DFT results

compound  symmetry  system  method  result  experiment
zinc-blende ZnSe  -  uniaxially strained by -1.5% along [111]  GAM  volume 25 Å³ per atom  unstrained ZnSe (F-43m): volume = 22.55 Å³/atom (diffraction)
orthorhombic ZnNiSnO(PO4)2  Pnma, orthorhombic  -  r2SCAN+U  electrons per atom (filled shells, Sn 5p) 0.9; band centre from the valence band top (filled shells, Sn 5p) -5.72 eV; electrons per atom (filled shells, P 3p) 1.0; band centre from the valence band top (filled shells, P 3p) -5.80 eV; electrons per atom (filled shells, O 2p) 5.1; band centre from the valence band top (filled shells, O 2p) -3.48 eV  -
BeZn3Se3Te  Pmm2  -  DFT-PBEsol  calculated band gap 1.3 eV  -
monoclinic Ba3Bi2(PO4)4  C2/c, monoclinic  -  DFT-r2SCAN  mean on site force constant (Ba) 94 N/m; mean on site force constant (Bi) 205 N/m; mean on site force constant (P) 983 N/m; mean on site force constant (O) 310 N/m  -